Calculated properties

Experimentally, unstrained Hf3N4 (I-43d) has a band gap of 1.8 eV (at an unstated temperature, by x-ray absorption and emission). cubic Hf3N4 (I-43d) (+3% uniaxial strain along [110]) was studied in LC-ωPBE, where its calculated band gap equals 6.8 eV. RbK2PuF6 (P21/c, no. 14) was studied in HSE06, where its calculated band gap equals 3.4 eV. Ce2MgN2Se2 (C2/m, no. 12) was studied in HSE06, where its calculated band gap equals 1.7 eV. C7H3Cl2N (C2/m, no. 12) was studied in HSE06, where its calculated band gap equals 4.1 eV. Within LDA, Ta2Nb3VC3 (P3m1, no. 156) is found to have a calculated band gap of 0.0 eV. Rb2Al2O(PO4)2 (P-1, no. 2) was studied in HSE06, where its calculated band gap equals 6.7 eV. Within rev-vdW-DF2, AuH4WNTe4 (I-4) (on the lattice of AgH4WNTe4) is found to have a calculated band gap of 0.4 eV. Within HSE06, AuScSnS3 (Cmcm, no. 63) is found to have a calculated band gap of 1.0 eV. Within PBEsol, Ba3SrO4 (Pm-3m) is found to have a calculated band gap of 2.0 eV. Within HSE06, TlMn2InBr8 (C2/m, no. 12) is found to have a calculated band gap of 3.0 eV. Within HSE06, RbAu(SeO4)2 (P-1) is found to have a calculated band gap of 3.6 eV. KB3H8 (P21/m) was studied in HSE06, where its calculated band gap equals 7.4 eV. Ir2Al3 (P63/mmc, no. 194) (at a pressure of 6 GPa) was studied in LDA, where its calculated band gap equals 0.0 eV. Within r²SCAN, NiInGa (F-43m, no. 216) is found to have a calculated band gap of 0.0 eV. Fr2TeCl6 (Fm-3m) (+2.4% biaxial strain in the (110) plane, other dimensions held) was studied in CAM-B3LYP, where its calculated band gap equals 6.2 eV. Within AM05, Ti4PbGe (P-6m2) is found to have a calculated band gap of 0.0 eV. Within HSE06, SrCa2N2 (P-3m1, no. 164) is found to have a calculated band gap of 2.6 eV. Measurements on RbBr (Fm-3m) find a band gap of 7.51 eV (NaCl structure). Within r2SCAN+rVV10, rock-salt RbBr is found to have a calculated band gap of 4.9 eV. Within HSE06, Ta3MoN2 (P-3m1, no. 164) (P-3m1 ordered phase, 12% dissimilar pairs) is found to have a calculated band gap of 0.0 eV. Mn4CuZnC2 (P-6m2) was studied in r²SCAN, where its calculated band gap equals 0.0 eV. When bulk Sb2S3 (orthorhombic, Pnma) is measured, the band gap is 1.72 eV (298 K, direct). A sheet of Sb2S3 (P-1) (2 layers) was studied in HSE06+D3, where its calculated band gap equals 3.0 eV. Within HSE06, K2CdThTeS3 (Pm, no. 6) is found to have a calculated band gap of 2.0 eV. Within r²SCAN, dolomite-type SrSn(BO3)2 is found to have a calculated band gap of 4.6 eV. Within HSE06, RbLiMgBr4 (P21/m, no. 11) is found to have a calculated band gap of 5.1 eV.